{"compound": "Y2Cu4Ga3Ge", "space_group": "P-4m2", "method": "r²SCAN", "ħω_p [eV]": 5.39, "root mean square (RMS) electron velocity on the Fermi surface [×10⁵ m/s]": 6.74, "resistivity–mean free path product (ρλ) [×10⁻¹⁶ Ω m²]": 12.1, "ω_p,min [eV]": 4.53, "largest principal plasma frequency [eV]": 5.77, "resistivity scaling figure of merit ρλ for the best axis [×10⁻¹⁶ Ω m²]": 10.7}
{"compound": "In", "space_group": "I4/mmm", "method": "LDA", "density of states within about 0.4 eV of the Fermi energy [states/eV per atom]": 0.451, "largest normal-mode wavenumber at the simulation cell's Brillouin-zone center [cm-1]": 123.2}
{"compound": "C16H15NO3S", "space_group": "P-1", "method": "r²SCAN+rVV10 shifted to the HSE06 gap", "refractive index in the long-wavelength limit": 1.80, "electronic contribution to the dielectric constant": 3.25, "n at 589 nm": 1.86, "Δn(λ → ∞)": 0.181, "birefringence (λ = 589 nm)": 0.202, "V_d": 20}
{"compound": "NbCoIr₂", "space_group": "#38", "method": "r²SCAN", "volume [Å³/atom]": 14.2}
{"compound": "AgSnSiSe₄", "space_group": "#82", "method": "HSE06", "computed energy gap [eV]": 0.00}
{"compound": "TmOs₂", "space_group": "#194", "method": "r²SCAN", "maximum ρλ over the transport axes [×10⁻¹⁶ Ω m²]": 14.9}
{"compound": "Ba₂SrAl₂P₄", "space_group": "#12", "method": "r²SCAN+rVV10 and r²SCAN", "mean energy of the longitudinal polar phonons [meV]": 31}
{"compound": "Zr₂S", "space_group": "#194", "system": "+1.5% uniaxial deformation along [0001]", "method": "r²SCAN", "remark": "without LO-TO splitting", "top zone-centre optical mode [cm-1]": 309}
{"compound": "CdIn4P4Se", "space_group": "R3m", "system": "+2.4% shear strain between [1-100] and [11-20]", "method": "r²SCAN", "lowest q = 0 optical phonon frequency ν_opt (minus sign if imaginary) [cm-1]": 32.53}
{"compound": "Ca₂HgGe", "space_group": "#225", "method": "HSE06", "computed energy gap [eV]": 0.05}
{"compound": "ZrAsO₄", "space_group": "#8", "system": "at T = 300 K", "method": "r²SCAN", "median heat-carrier MFP [nm]": 25, "v_median of heat-carrying phonons [km/s]": 2.8, "τ_median of heat-conducting phonons [ps]": 7.8}
{"compound": "In2AlBi3", "space_group": "I-4m2", "system": "temperature: 300, mass of: Bi, mass: 121.8", "method": "Boltzmann equation in r²SCAN+rVV10, with Bi's mass set to 121.8", "mean fractional linewidth ⟨Γ/ω⟩ at T = 300 K from the phonon BTE (r2SCAN, one element assigned a different mass) [%]": 1.25, "relative coherence contribution to the lattice thermal conductivity at 300 K (BTE, r2SCAN, one element's mass changed) [%]": 1.30, "relative weight of four-phonon processes in the scattering of heat-conducting phonons at 300 K after changing the mass of one atomic species (r2SCAN Boltzmann transport) [%]": 34.4, "κ-weighted median phonon MFP at 300 K with mass substitution on one element (Boltzmann transport, r2SCAN meta-GGA) [nm]": 84.5}
{"compound": "Sr₅PdAg₂", "space_group": "#55", "method": "r²SCAN", "maximum ρλ over the transport axes [×10⁻¹⁶ Ω m²]": 34.2}
{"compound": "Ag₂Au₂In", "space_group": "#12", "method": "r²SCAN", "⟨ε_2^inter⟩ (800–2500 nm)": 37}
{"compound": "Sc₃RhPt₃", "space_group": "#148", "method": "r²SCAN", "free-carrier plasma energy without interband screening [eV]": 3.35, "minimum principal-axis bare plasma energy ħω_p,min [eV]": 2.89, "lowest-energy plasmon [eV]": 12.16, "plasmonic quality factor −ε_1/ε_2 at 633 nm": 0.19, "solar energy absorption of an opaque layer [%]": 41, "luminous transmittance of a 10 nm thick film [%]": 29}
{"compound": "YZr₂Ru₃", "space_group": "#123", "method": "r²SCAN", "formation energy [eV atom⁻¹]": -0.62}
{"compound": "K₄Pa₃PuTe₈", "space_group": "#166", "method": "r²SCAN+rVV10", "d_NN(Pa–Te) [angstrom]": 3.14, "d_NN(Pu–Te) [angstrom]": 3.17, "d_NN(K–Te) [angstrom]": 3.45}
{"compound": "Gd₄Mo₄O₁₁", "space_group": "#55", "method": "r²SCAN+U", "volume [Å³/atom]": 13.6, "experiment": "volume 12.93 Å³/atom (293 K, diffraction)"}
{"compound": "K₃YTh₂S₆", "space_group": "#12", "method": "r²SCAN+rVV10", "formation energy [eV atom⁻¹]": -2.01}
{"compound": "Ca3Pd4Al4", "space_group": "Immm", "method": "r²SCAN", "free-carrier plasma energy without interband screening [eV]": 4.18, "minimum principal-axis bare plasma energy ħω_p,min [eV]": 3.74, "lowest-energy plasmon [eV]": 12.55, "plasmonic quality factor −ε_1/ε_2 at 633 nm": 0.62, "solar energy absorption of an opaque layer [%]": 35, "luminous transmittance of a 10 nm thick film [%]": 36}
{"compound": "cadmium indium sulfide", "space_group": "#164", "method": "HSE06+D3", "formation energy [eV atom⁻¹]": -0.61}
{"compound": "Co₄PdNi(11-20) slab", "space_group": "#187", "system": "d_slab = 5.1 Å", "method": "WC", "remark": "doubtful: it includes the strain energy of another functional's geometry", "surface energy [J m⁻²]": 2.82}
{"compound": "amorphous TeO2", "system": "S on O's site, mean over sites", "method": "HSE06", "remark": "this method failed its lab check; a learned potential made the glass", "(2+/1+) charge transition level above the VBM [eV]": 2.04, "(2+/1+) charge transition level below the CBM [eV]": 1.88, "(1+/0) charge transition level above the VBM [eV]": 0.87, "donor ionization energy (1+/0) [eV]": 3.06, "acceptor ionization energy (0/1-) [eV]": 3.33, "(0/1-) charge transition level below the CBM [eV]": 0.59}
{"compound": "Bi₂AsS₂", "space_group": "#12", "system": "at T = 600 K", "method": "r²SCAN+rVV10", "κ_L [W/m-K]": 0.98, "κ_L (isotopically pure) [W/m-K]": 0.99, "κ_lat (grain size 100 nm) [W/m-K]": 0.82, "thermal diffusivity due to phonons [mm²/s]": 0.62, "isochoric heat capacity Cv [MJ/(m³ K)]": 1.59, "specific-heat-weighted anharmonic phonon linewidth in percent of frequency": 7.2}